Simulation summary

| Formula | Space group | Case | Method | Remark | Computed band gap [eV] | expt. |
|---|---|---|---|---|---|---|
| Cu2CdSiTe3S | Cm | - | DFT-HSE06 | - | 1.31 | - |
| SrSm2O4 | Fd-3m | - | DD-RSH-CAM | 4f levels left out | 6.58 | - |
| CaNi4Sn6 | I-42m | - | DFT-PBEsol | - | 0.00 | - |
| LaSnGe | Cmcm | - | DFT-r2SCAN | - | 0.00 | - |
| Ba3In2O6 | I4/mmm | uniaxial strain ∥ [100]: -1.5% | DFT-PBEsol | - | 0.98 | unstrained Ba3In2O6 (tetragonal, I4/mmm): band gap = 2.8 eV (powder) |
| Bi3SnO7 | C2221 | - | DFT-HSE06 | - | 0.67 | - |
| HfVSe2Te2 | P2/m | constrained to the HfZrSe2Te2 lattice | HSE06+D3(BJ) | - | 0.00 | - |
| calcium hexafluorosilicate (CaSiF6) | R-3 | - | DFT-HSE06 | - | 10.16 | - |
| Ge5Sn3C6 | Cm | - | DFT-r2SCAN | - | 0.00 | - |
| Fe3SnGe | - | (10-11)-cut slab, thickness ≈ 8 Å, indices referred to the ordered cell, Ru substituted for the outermost Fe | DFT-HSE06 | - | 0.00 | - |
| VPd2 | C2/m | - | HISS | - | 0.00 | - |
| TlLaGeS4 | P21/m | - | r²SCAN+rVV10 | - | 2.32 | - |
| Mo2Ga | I4/mmm | - | DFT-r2SCAN | - | 0.00 | - |
| Ag4Cu (110) surface | C2/c | 8.7 Å thick film | HISS | - | 0.00 | - |
| CsTlAsH | P3m1 | - | DFT-HSE06 | - | 1.25 | - |
| V2CuSi | P4/mmm | - | rMS-RPBEl | - | 0.00 | - |
| CuZn2Ga | P4/mmm | - | DFT-HSE06 | - | 0.00 | - |
| tetradymite-type Bi2Se2Te | - | - | DD-r²SCANH | - | 1.21 | Bi2Se2Te (alloy, R-3m): band gap = 0.25 eV (ARPES at 10-80 K) |
| TiNbRu2 | P4/mmm | - | HSE12 | - | 0.00 | - |
| CoPt6Ni5 | Cmmm | - | DFT-PBEsol | - | 0.00 | - |
| Sc6CO5 | C2/m | - | DFT-HSE06 | - | 0.00 | - |
| MgZrPdAg | F-43m | - | TPSS | - | 0.00 | - |
| V6O11 | Cmcm | - | DFT-HSE06 | - | 0.86 | - |
| NaCN2H | Pbcm | - | an optimally tuned hybrid | - | 7.70 | - |